NbNiGe (Pnma), Ni 2p core level, reference: NiAl, in space group 221 | r2SCAN | binding energy from the Fermi level: 852.66 eV | binding energy shift: -0.14 eV | initial state part of the shift: 0.03 eV | screening part of the shift: -0.17 eV
AgCuGa2Te2S2 (C2) | PBEsol | energy of formation: -0.4 eV/atom
ferruccite (NaBF4) (Cmcm) | vdW-DF-cx | theoretical least direct gap: 8.43 eV
Cs2Te2 (Pbam), Br-for-Te substitution (Br_Te) | r2SCAN+rVV10 with HSE06 band edges | transition level above valence band (+1/0): 0.50 eV | transition level below conduction band (+1/0): 1.33 eV | transition level above valence band (0/-1): 0.81 eV | transition level below conduction band (0/-1): 1.02 eV
Bi2Te3/MgAl2Se4 vdW heterojunction | r2SCAN+rVV10 with HSE06 band edges | electron barrier from the lower sheet into the upper: -1.69 eV
CsAg2BiS3 (P21/c) | r2SCAN+rVV10 | volume: 26 Å³/atom; vs experiment: volume = 26.34 Å³/atom (diffraction)
ordered Cd0.2Zn0.8O (I-4m2) | r2SCAN (remark: without LO-TO splitting) | top optical phonon: 545 cm-1
Y6S5 (C2/m) | r2SCAN | unscreened plasma energy of free electrons: 2.81 eV | least unscreened plasma energy over polarisations: 2.62 eV | lowest plasmon: 12.97 eV | plasmonic quality −ε1/ε2 at 633 nm: 1.1 | sunlight absorbed by an opaque piece: 35 % | daylight through a 10 nm film: 49 %